Calculated properties

At the HSE level, orthorhombic YBiSiO5 (space group #61) shows a calculated lowest direct bandgap of 5.26 eV, a calculated electronic band gap Eg with SOC included of 4.85 eV and a calculated minimum direct band gap with spin-orbit coupling of 4.91 eV. At the r2SCAN+rVV10 level, monoclinic ZrS2I2 (space group #12) shows a calculated lowest direct bandgap of 1.58 eV and a calculated electronic band gap Eg with SOC included of 1.41 eV. At the r2SCAN+rVV10 level, orthorhombic BaErAgSe3 (space group #63) (remark: 4f levels left out) shows a calculated lowest direct bandgap of 1.90 eV. At the r2SCAN+rVV10 level, monoclinic SrAgCrTe3 (space group #11) shows a calculated lowest direct bandgap of 0.18 eV and a calculated electronic band gap Eg with SOC included of 0.09 eV. According to r2SCAN+rVV10, monoclinic HgH2S (space group #12) has a calculated lowest direct bandgap of 1.79 eV and a calculated electronic band gap Eg with SOC included of 1.30 eV. At the r²SCAN level, monoclinic CuPd2O5 (space group #15) shows a calculated lowest direct bandgap of 0.39 eV. According to HSE, AgCuF3 (space group C2/c) has a calculated lowest direct bandgap of 3.86 eV. At the HSE level, triclinic V9Se8 (space group #1) shows a calculated lowest direct bandgap of 0.93 eV. According to HSE, tetragonal K2MgCdSb2 (space group #115) has a calculated lowest direct bandgap of 1.08 eV, a calculated electronic band gap Eg with SOC included of 0.86 eV and a calculated minimum direct band gap with spin-orbit coupling of 0.86 eV. According to B3LYP, chalcopyrite AgGaSe2 has a calculated lowest direct bandgap of 1.44 eV. Experiment gives it a band gap of 1.83 eV. At the HSE level, rhombohedral Ra3Tc2O9 (space group #166) shows a calculated lowest direct bandgap of 1.00 eV. According to HSE, trigonal Y2ScN3 (space group #164) has a calculated lowest direct bandgap of 1.65 eV and a calculated electronic band gap Eg with SOC included of 0.98 eV.